First-principles data

Calculations on beta-Ti3Au in Pm-3n with BEEF-vdW yield an enthalpy of formation of -0.29 eV/atom. Calculations on LaScZnGa in F4̄3m with r2SCAN yield an enthalpy of formation of -0.46 eV/atom. With r2SCAN, we obtain for cubic KYb₃F₁₀ an enthalpy of formation of -4.01 eV/atom. With PBEsol, we obtain for Y₄PbGe₇ in Cm an enthalpy of formation of -0.60 eV/atom. With HSE06, we obtain for SnReMoS6 in P3m1 (remark: doubtful: it includes the strain energy of another functional's geometry) an enthalpy of formation of -0.29 eV/atom. With MS-B86bl, we obtain for ordered In₀.₂₅Ga₀.₅Al₀.₂₅P in I4̄ an enthalpy of formation of -0.41 eV/atom. Calculations on RuAsP in Pmn2₁ with r2SCAN yield an enthalpy of formation of -0.56 eV/atom. With r2SCAN, we obtain for a random alloy of Sr₄Hf₂.₇₁₄Ti₀.₂₈₆O₁₀ in I4/mmm an enthalpy of formation of -3.54 eV/atom. Calculations on Ca2Ag3TaO6 in C2/m with r2SCAN yield an enthalpy of formation of -2.15 eV/atom. Calculations on Ir₂ZnAl in Fm3̄m with r2SCAN yield an enthalpy of formation of -0.68 eV/atom. With PBEsol, we obtain for MgTaPtAu in P4mm (periodic 1/1 multilayer) an enthalpy of formation of -0.51 eV/atom. Calculations on Tl₃Er₃PaS₈ in R3̄m with r²SCAN+rVV10 yield an enthalpy of formation of -1.75 eV/atom. Calculations on ordered ScAl₀.₅In₀.₅ in Fm3̄m with HSE06 yield an enthalpy of formation of -0.46 eV/atom. With mBEEF, we obtain for CsVSe₂ in C2/c (ferromagnetically ordered) (remark: doubtful: it includes the strain energy of another functional's geometry) an enthalpy of formation of -1.11 eV/atom. Calculations on BaAu₂GaAl in I4̄m2 with r2SCAN yield an enthalpy of formation of -0.63 eV/atom. With revPBE, we obtain for neodymium orthoferrite (NdFeO₃) in Pnma an enthalpy of formation of -2.20 eV/atom. Measurements on it find a formation enthalpy of -1362 kJ/mol (298.15 K). Calculations on Fe6Co2PtNi in P4mm with mBEEF (remark: doubtful: it includes the strain energy of another functional's geometry) yield an enthalpy of formation of -0.19 eV/atom. With r²SCAN+rVV10, we obtain for Y₃In₂Te₆ in C2/m an enthalpy of formation of -1.21 eV/atom. With r²SCAN+U, we obtain for Na2Ni(CO3)2 in R-3 an enthalpy of formation of -1.74 eV/atom. Calculations on double perovskite Ba₂ScSbO₆ with r2SCAN yield an enthalpy of formation of -2.95 eV/atom. With SevenNet-l3i5 (machine-learned potential), we obtain for ordered In₀.₅Al₀.₅P₀.₅As₀.₅ in R3m an enthalpy of formation of -0.37 eV/atom. With PBEsol+D3, we obtain for CdN₄H₈Cl₂ in C2/m (remark: doubtful: it includes the strain energy of another functional's geometry) an enthalpy of formation of -0.60 eV/atom. Calculations on Zr2TaPt in P4/mmm with r2SCAN yield an enthalpy of formation of -0.52 eV/atom. With r2SCAN, we obtain for Ni2Rh in Immm an enthalpy of formation of 0.01 eV/atom.